Within HSE06, ordered Nb0.75Ta0.25CoSi [#25] is found to have a calculated band gap Eg of 0.0 eV. Within HSE06, HgAl2SiSe4S2 [#81] is found to have a calculated band gap Eg of 2.2 eV. Y2Pt2O7 [#227] was studied in HSE06, where its calculated band gap Eg equals 3.1 eV. Within HSE06, MoSeTe [#186] is found to have a calculated band gap Eg of 1.1 eV. In2ZrF6 [#164] (biaxial ε∥ = -2.4%, (0001) plane) was studied in MS0, where its calculated band gap Eg equals 3.2 eV. YNb3Al8 [#160] was studied in HSE06, where its calculated band gap Eg equals 0.0 eV. Within r2SCAN+rVV10, SrHCl [#129] is found to have a calculated band gap Eg of 4.3 eV. SnNbF6 [#137] was studied in r2SCAN+rVV10, where its calculated band gap Eg equals 2.6 eV. Within r2SCAN, Zr8C3N4 [#139] is found to have a calculated band gap Eg of 0.0 eV. Within HSEsol, Sr2AuSn [#38] is found to have a calculated band gap Eg of 0.0 eV. BeGaAlSe4 [I-4] was studied in HSE06, where its calculated band gap Eg equals 2.8 eV. Within HSE06, Sc3As2Se(001) surface [#71] (film thickness 11.5 Å) is found to have a calculated band gap Eg of 0.0 eV. Within HSE06, SrV2SiO8 [#147] is found to have a calculated band gap Eg of 4.7 eV. 1T-ZrS2 was studied in HSE06, where its calculated band gap Eg equals 1.9 eV. Measurements on ZrS2 (P-3m1) find a band gap of 1.7 eV (1T). ZrNi2Si2 [I4/mmm] was studied in HSE12s, where its calculated band gap Eg equals 0.0 eV. Within PBEsol, Be3Cd2Zn2S7 [R3m] is found to have a calculated band gap Eg of 1.7 eV. HgGe4I8 [#12] was studied in r2SCAN+rVV10, where its calculated band gap Eg equals 1.9 eV. Within r2SCAN+rVV10, Bi14PdBr16 [#2] is found to have a calculated band gap Eg of 1.3 eV. Within r2SCAN, RhBiSe [#198] (pressurized to 10 GPa) is found to have a calculated band gap Eg of 0.5 eV. Within GLLB-SC, cubic perovskite KTaO3 is found to have a calculated band gap Eg of 4.4 eV. Measurements on KTaO3 (Pm-3m) find a band gap of 3.5 eV (n-type). Ti3Pt2NiSi3 [#156] ([11-20] axis strained uniaxially by -2%) was studied in AK13, where its calculated band gap Eg equals 0.9 eV. Ga2Se2S [#8] (biaxial ε∥ = -1.5%, (100) plane) was studied in PBE0+SOC, where its calculated band gap Eg equals 2.5 eV. Cs2PbMnCl6 [#225] was studied in HSE06, where its calculated band gap Eg equals 4.0 eV. Within r2SCAN, beta-WP2(100) surface (film thickness 9.5 Å) is found to have a calculated band gap Eg of 0.0 eV. When bulk WP2 (Cmc21) is measured, the band gap is 0 eV (a metal, no gap). Within PBEsol, Au6Sn2Bi3Sb [Amm2] (-1.6% uniaxial strain along [001]) is found to have a calculated band gap Eg of 0.0 eV. Within HSE06, LiScP2S6 [P-31c] is found to have a calculated band gap Eg of 3.0 eV. Cs5AgF [C2/c] was studied in r2SCAN, where its calculated band gap Eg equals 0.0 eV. CeFeGe3 [#107] was studied in HSE06, where its calculated band gap Eg equals 0.0 eV. Experimentally, CeFeGe3 (I4mm) has a band gap of 0 eV (BaNiSn3 type, a metal, no gap). Within LDA, TaPd3(100) surface [#59] (film thickness 11.3 Å) is found to have a calculated band gap Eg of 0.0 eV. TaMo [#65] was studied in r2SCAN, where its calculated band gap Eg equals 0.0 eV. SiC [#187] ([0001] axis strained uniaxially by -2%) was studied in HSE12, where its calculated band gap Eg equals 2.8 eV. Measurements on unstrained SiC (4H, P63mc) find a band gap of 3.25 eV (298 K). Within PBEsol+DMFT, Co4NiCu3 [#166] (pressurized to 5 GPa) is found to have a calculated band gap Eg of 0.0 eV.